Compound & Space group & Theory & Estimated Stokes shift of Ce³⁺ [eV] & Estimated width of each of Ce³⁺'s two emission bands at 300 K [meV] \\
\hline
GdLu$_{2}$H$_{3}$O$_{3}$ & #44 & an estimate of Ce³⁺'s light (PBEsol ΔSCF and a learned potential's force constants) & 0.23 & 265 \\